We ran r2SCAN on B2BaRh2 (space group Fddd, #70) and found that its optical absorption per unit volume of a small spherical particle in water between 400 and 700 nm is 15 μm²/μm³ and its optical absorption per unit volume of a small spherical particle in water between 700 and 1350 nm is 6.5 μm²/μm³.

When wurtzite MgO (space group P63mc) is calculated with r2SCAN, the volume per atom is 12 Å³ per atom. When MgO (Fm-3m) is measured, the volume is 9.35 Å³/atom (300 K, diffraction).

We ran r2SCAN+U on CaMg6MnO8 (space group P4/mmm, #123) and found that its bulk elastic modulus is 153 GPa.

When BiCaCuS3 (space group P21/m, #11) is calculated with r2SCAN, the F_vib(50 K) is 28 meV/atom, the F_vib(100 K) is 24 meV/atom, the F_vib(200 K) is 2 meV/atom, the F_vib(298 K) is -30 meV/atom, the F_vib(600 K) is -172 meV/atom and the F_vib(1000 K) is -420 meV/atom.

When CoFeHfSi2 (space group I-4m2, #119) is calculated with r2SCAN, the optical dielectric constant (real part, 633 nm) is 1.7 and the ε2 at 633 nm is 16.

When Ag2AlCaF8 (space group P2/m, #10) is calculated with r2SCAN, the net magnetization is 0.1 μB/atom.

When a randomly substituted solid solution of Ta0.5Hf0.5Al3 (space group I4/mmm, #139) is calculated with r2SCAN, the ⟨dNN(Ta–Al)⟩ is 2.84 Å and the ⟨dNN(Hf–Al)⟩ is 2.87 Å.

When gamma′-AlNi3 (+3.6% biaxial strain in the (110) plane) is calculated with PBEsol, the lowest ω_opt(Γ) (< 0 if imaginary) is 183.7 cm⁻¹.

We ran r2SCAN on Nb3B2As (space group P63/mmc) and found that its Nb 4d orbital occupancy per atom is 4.1, its normalized first moment of the occupied Nb 4d projected density of states about EF is -3.11 eV, its B 2p orbital occupancy per atom is 2.4, its normalized first moment of the occupied B 2p projected density of states about EF is -2.94 eV, its As 4s orbital occupancy per atom is 1.5 and its normalized first moment of the occupied As 4s projected density of states about EF is -11.72 eV.

We ran PBEsol on Mg3N4PbSr (space group P1, #1) (P1 order with 46% unlike pairs) (remark: doubtful: it relaxed to a cell whose proportions differ from the given one's by over 8%) and found that its electron effective mass is 0.10 m_e.

We ran HSE06 on Co5Li4O12Sn (space group C2/m, #12) and found that its largest absolute integrated magnetization in any Co atomic sphere is 1.07 μB.

When C2O4Pb (space group P-1, #2) is calculated with r2SCAN+rVV10, the convex hull distance ΔE_hull is 70 meV/atom, the atomisation energy per atom is 5.59 eV/atom, the density ρ is 5.47 g/cm³ and the formation energy E_f calculated with spin–orbit coupling (SOC) is -1.272 eV/atom. Measurements on it find a formation enthalpy of -851.4 kJ/mol (298 K).

When AgLa4Ni (space group P21/m, #11) is calculated with r2SCAN, the bulk elastic modulus is 33 GPa.

We ran r2SCAN+rVV10 with HSE06 band edges on La on Ca's site in Ca2BiF (space group P21/c) (site 4e at 0.36 0.51 0.22) and found that its number of singly occupied orbitals in the +1 charge state is 0.00 and its number of singly occupied orbitals in the 0 charge state is 1.

When ZnMg3S4 (space group P-43m) is calculated with HSE06, the calculated band gap Eg is 4.3 eV.

When CaK2O6Pu (space group Fm-3m, #225) is calculated with r2SCAN, the convex hull distance ΔE_hull is 45 meV/atom, the atomisation energy per atom is 4.76 eV/atom, the density ρ is 4.90 g/cm³ and the formation energy E_f calculated with spin–orbit coupling (SOC) is -2.432 eV/atom.

We ran PBEsol on GeIn3Pt4 (space group I4/mmm, #139) and found that its volume per atom is 17 Å³ per atom.

When LiNiO2 (space group P21/m, #11) is calculated with r2SCAN+U, the max. atomic moment is 0.95 μB, the volume magnetization μ0M is 0.00 T and the E(lowest non-FM order) − E(FM) is -45 meV per magnetic atom.

We ran SCAN0 on CoCu2I4 (space group Fmm2, #42) and found that its calculated band gap Eg is 3.6 eV.

When VO2F (space group Pnma) is calculated with r2SCAN+rVV10, the elastic constant C44 is 37.8 GPa, the elastic constant C55 is 25.7 GPa and the elastic constant C66 is 36.3 GPa.

We ran r2SCAN on LiO3Sc2 (space group C2/m, #12) and found that its volume per atom is 10 Å³ per atom.

We ran HSE06 on Cu3Pt3S8 (space group R-3m, #166) and found that its largest absolute integrated magnetization in any Cu atomic sphere is 0.34 μB.

When Ag2Ga5Zn2 (space group P-1, #2) is calculated with r2SCAN, the resistivity × MFP, worst axis is 19.0 ×10⁻¹⁶ Ω m².

We ran r2SCAN on GaAl3N4 (space group Cm) and found that its orientation-averaged linear CTE (1300 K) is 5.9 ×10⁻⁶ K⁻¹.